r²SCAN+U gives Tutton salt Cs2Co(SO4)2·6H2O a spin splitting between the valence band edges of 0.35 eV and a spin splitting between the conduction band edges of 1.04 eV.

HSE06+SOC gives monoclinic InSe (C2/m) an intrinsic conductivity normalised by the relaxation time τ at 900 K of 0.00053 ×10¹⁸ per Ω m s.

HSE06 gives CsRbMoSe4 (P21/m) a calculated direct gap Eg^dir of 1.93 eV and a calculated energy gap including spin-orbit interaction of 1.88 eV.

r2SCAN gives SrMgAu2 (Pnma) an interband imaginary permittivity ε″ at 0.5 eV of 88, an interband imaginary permittivity ε″ at 0.75 eV of 55, an interband imaginary permittivity ε″ at 1 eV of 34, an interband imaginary permittivity ε″ at 1.25 eV of 28, an interband imaginary permittivity ε″ at 1.5 eV of 21 and an interband imaginary permittivity ε″ at 2 eV of 10.

r2SCAN gives DyMgPd (P-62m) a G-modulus of 17.6 GPa, a modulus of elasticity of 49.2 GPa, a Poisson ratio (ν) of 0.39, a theoretical density of 7.59 g/cm3, a K of 77.2 GPa and a universal anisotropic index of 0.34.

LDA gives SrBiO3 (C2/m) a calculated bandgap energy of 0.37 eV.

r²SCAN+rVV10 predicts that CaMnC (P4/nmm) has an exfoliation energy per unit area of 93.41 meV/Å².

PBEsol gives Ba2MgTeO6 (Fm-3m) a total (electronic + ionic) dielectric constant of 15.2.

r²SCAN+rVV10 predicts that P–Se glass (12 at.% P and 88 at.% Se) (remark: a learned potential made the glass) has a mean Z*_P of 1.59 e and a mean Z*_Se of -0.22 e.

PBE0 gives a pair made of C incorporated on the N sublattice and a H interstitial defect in h-BN an association energy for (C_N-H_i)⁰ formed from C_N⁻ + H_i⁺ (positive if bound) of 3.01 eV.

HSE06 gives Rb3CuMn2Cl9 (C2/m) a calculated bandgap energy of 1.53 eV.

r²SCAN+rVV10 gives Ga2Se3(010)/TlCl(110) a work of separation per unit area of 0.58 J/m2, a shortest interatomic distance across the interface of 2.35 Å and a potential step due to the interface dipole of 0.85 eV.

r2SCAN predicts that AuInSn (P-1) has an interband imaginary permittivity ε″ at 0.5 eV of 61, an interband imaginary permittivity ε″ at 0.75 eV of 60, an interband imaginary permittivity ε″ at 1 eV of 65, an interband imaginary permittivity ε″ at 1.25 eV of 53, an interband imaginary permittivity ε″ at 1.5 eV of 39 and an interband imaginary permittivity ε″ at 2 eV of 29.

r²SCAN+U predicts that the (1 0 -1) double perovskite Sr2MnMoO6 surface (P21/c) (O termination above O and O, from the bulk band edges) has a valence band maximum below the vacuum level of 5.12 eV.

r2SCAN gives CaAg2Sn (Fm-3m) (remark: without LO-TO splitting) a highest-frequency Γ mode without LO–TO splitting of 194 cm⁻¹.

r2SCAN predicts that Pt6Si5 (P21/m) has a ΔEf of -0.71 eV/atom.

r2SCAN predicts that Na3PuO4 (Cmmm) has an average volume per atom of 13.3 Å³ per atom. In the lab, Na3PuO4 (Fmmm) shows a volume of 13.32 Å³/atom (298 K, diffraction).

r2SCAN gives MnAu2GeS4 (I-4) a theoretical density of 6.23 g/cm3, an energy relative to the most stable decomposition products of 135 meV/atom and an atomization energy per atom of 3.56 eV/atom.

r²SCAN with HSE06 band edges gives a Li self-interstitial in LiBeP (P4/nmm) (growth conditions giving the lowest defect formation energy) a ΔEf(q = +1) with the Fermi energy at the VBM of 0.24 eV and a ΔEf(q = 0) with the Fermi energy at the VBM of 1.99 eV.

rSCAN gives InBPSb (R3m) an electron band mass of 0.32 m_0.

r²SCAN+U predicts that a chemically disordered alloy of (Mn0.25Ca0.75)2SiO4 (Pnma) has a theoretical density of 3.24 g/cm3.

PET-OMat-S (machine-learned potential) predicts that CaLa2AuAl3Ge2 (Amm2) has an average volume per atom of 22.6 Å³ per atom.

r2SCAN predicts that cubic ZnTe (strained +1.5% in shear between [110] and [001]) has a frequency of the lowest Γ-point optical mode (negative values denote imaginary frequencies) of 174.6 cm⁻¹, a one-third of the trace of the high-frequency dielectric tensor of 7.853 and a n_avg (long-wavelength limit, mean over directions) of 2.802. When unstrained ZnTe (F-43m) is measured, the electronic permittivity is 7.28. When unstrained ZnTe (zincblende, F-43m) is measured, the refractive index is 2.8 (at 1030 nm).

r2SCAN gives Sn-119 Moessbauer spectrometry of Zr3Au4Sn4 (I-42m) a ⟨δ⟩ relative to CaSnO3 or SnO2 of 1.70 mm/s.